{"formula": "C16H18ClNO3", "sg": "P21", "xc": "r²SCAN+rVV10", "theoretical bandgap energy [eV]": 4.4}
{"formula": "alpha-cristobalite silicon dioxide", "sg": "P41212", "xc": "HSE06", "ion-clamped dielectric constant": 2.17, "real part of the refractive index": 1.47, "double refraction": 0.004, "sub-bandgap reflectance": 0.036, "optical polarizability [Å³ per formula unit]": 2.87, "experimental value": "electronic permittivity = 2.2 (along c), refractive index = 1.485 (low-temperature cristobalite, at 589 nm, mean index), size of the birefringence = 0.003 (β-cristobalite (low), at 589 nm)"}
{"formula": "V4C", "sg": "I41/amd", "xc": "vdW-DF3-opt2", "remark": "doubtful: it includes the strain energy of another functional's geometry", "E_f [eV/atom]": -0.2}
{"formula": "TlHO", "sg": "P-1", "xc": "LDA", "remark": "doubtful: it relaxed to a cell whose proportions differ from the given one's by over 8%", "D(E) averaged from about 0.2 eV below to about 0.2 eV above EF [states/eV per atom]": 0.075}
{"formula": "C4H12BN", "sg": "P-1", "xc": "r²SCAN+rVV10", "shear modulus G [GPa]": 6.0, "Young's modulus E [GPa]": 15.4, "Poisson ratio (ν)": 0.28, "volumetric mass density [g/cm^3]": 1.09, "bulk modulus B [GPa]": 11.0, "universal anisotropy index A^U": 1.8}
{"formula": "YNi6Ga4", "sg": "P-6m2", "xc": "r2SCAN", "ε″ (interband, 3 eV)": 9.7, "ε″ (interband, 5 eV)": 7.6}
{"formula": "MoO2Cl2·H2O", "sg": "Pmn21", "xc": "r²SCAN and r²SCAN+rVV10", "largest ωLO among the polar modes [1/cm]": 3734}
{"formula": "Sc4FeIr", "sg": "C2/c", "xc": "r2SCAN", "net magnetization [μB/atom]": 0.0}